Simulation summary

[r2SCAN] CsVO3 (Pbcm): position of the strongest infrared absorption band = 687 1/cm, intensity of the strongest infrared line = 1587 km/mol, sum of IR intensities = 3427 km/mol, maximum polar LO phonon wavenumber = 999 1/cm
[PBEsol] Pb2CdSe2Te (Immm, No. 71) (remark: without LO-TO splitting): highest-frequency Γ mode without LO–TO splitting = 124 1/cm
[RPA+ on r²SCAN's orbitals] ordered In0.5Ga0.5As, interstitial aluminum (Al_i) diffusion, ordered zinc-blende, q = +3: E_mig (within the (0 0 1) plane) = 1.20 eV
[AM05] CaFeS2O8 (C2/m) (remark: doubtful: it includes the strain energy of another functional's geometry): ΔEf = -1.7 eV atom⁻¹
[r2SCAN] Cd2PtPuO6 (C2/m, No. 12): average electron effective mass = 30.00 m_e
[r²SCAN+rVV10] C8H12N8O5 (P-1, No. 2): average volume per atom = 9 Å³/atom [expt.: volume 9.00 Å³/atom (265 K, diffraction)]
[PET-OMat-S (machine-learned potential)] Co3Ga2 (P4/mmm): average volume per atom = 12 Å³/atom
[r²SCAN+rVV10] C7H6FNO4 (C2/c, No. 15): ΔEf = -0.6 eV atom⁻¹
[r2SCAN] Zr6CrIn2 (P-62m, No. 189): per-atom electron population of the occupied In(5p) states = 2.5, normalized first moment of the occupied In 5p projected density of states about EF = -1.97 eV
[r²SCAN+rVV10] CuGaTeSe (Cc, No. 9), at T = 600 K: 50% quantile of the κL-weighted phonon frequency distribution for a 100 nm grain size = 45 1/cm, 90% quantile of the κL-weighted phonon frequency distribution for a 100 nm grain size = 97 1/cm
[r2SCAN] CaAl12O19 (P63mc): ab-plane effective electron mass = 0.42 m_e, conduction-band effective mass along c = 0.54 m_e
[r²SCAN+DMFT at 600 K with a fixed double counting, paramagnetic] Nb5Pd (Cmmm, No. 65): DMFT bandgap Eg in the PM phase = 0.0 eV, m*/m_band (DMFT) = 1.10, coefficient of the T-linear electronic heat capacity per formula unit in DMFT = 11.0 mJ/(mol K²), largest instantaneous local magnetic moment along one axis from DMFT = 1.74 μB, largest screened local moment along one axis from paramagnetic DMFT = 0.10 μB
[r2SCAN] WRh2Pt (Amm2, No. 38): ΔEf = -0.3 eV atom⁻¹
[HSE06 with spin–orbit coupling] ABW-type LiZnPO4·H2O, electrons: Seebeck coefficient α for a doping density of 1e+18/cm³ at 600 K = -502 uV/K, Seebeck coefficient α for a doping density of 1e+19/cm³ at 600 K = -306 uV/K, Seebeck coefficient α for a doping density of 1e+20/cm³ at 600 K = -130 uV/K
[r2SCAN] Hg3GeS2Se2 (Cmmm, No. 65): ΔEf = -0.1 eV atom⁻¹
[r2SCAN] Hf3InB4 (P-6m2): density = 11.18 g/cc, formation energy with respect to competing phases = 11 meV/atom, cohesive energy = 6.68 eV atom⁻¹, electronic density of states at the Fermi level N(EF) = 0.25 per eV per atom
[r2SCAN] Ba3Sc2F12 (P4/mbm, No. 127): rate of change of the top mode's frequency with pressure = 2.4 cm-1/GPa, γi of the highest-frequency mode = 0.32, lowest Grüneisen parameter among modes from 50 cm-1 upward = 0.17, elastic bulk modulus = 67 GPa
[r²SCAN+rVV10] TiMo2S8 (C2/m, No. 12): ΔEf = -0.6 eV atom⁻¹
[r2SCAN] Ba2PtAg (Amm2, No. 38): Im ε_inter at ħω = 3 eV = 9.1, Im ε_inter at ħω = 5 eV = 3.8
[r2SCAN] hexalithium uranate (Li6UO6) (R-3m, No. 166), at T = 600 K: κph ∥ a = 4.8 W m-1 K-1, lattice thermal conductivity along the b axis = 4.8 W m-1 K-1, c-axis phonon thermal conductivity kph = 4.8 W m-1 K-1
[HSE06] Ge2N2O (Cmc21, No. 36), uniaxially strained by -2% along [010]: calculated band gap Eg = 4.4 eV
[HSE06 with spin–orbit coupling] ScIn(BO3)2 (R-3, No. 148), electrons: largest ratio of power factor to scattering time at 300 K = 4.9 ×10¹⁰ W/(m K² s), largest ratio of power factor to scattering time at 600 K = 17 ×10¹⁰ W/(m K² s), largest ratio of power factor to scattering time at 900 K = 29 ×10¹⁰ W/(m K² s)
[r²SCAN+rVV10 with HSE06 band edges] cubic GaAs(110)/tetragonal MnF2(100) heterojunction: valence band step from MnF2 to GaAs = 2.16 eV, conduction band step from MnF2 to GaAs = -1.35 eV
[HSE06] amorphous TiO2, ruthenium substituting for titanium (remark: this method failed its lab check; a learned potential made the glass): standard deviation of the thermodynamic transition level ε(+1/0) with respect to the VBM, over sites = 0.24 eV, standard deviation of the thermodynamic transition level ε(0/-1) with respect to the VBM, over sites = 0.18 eV, standard deviation of the thermodynamic transition level ε(-1/-2) with respect to the VBM, over sites = 0.13 eV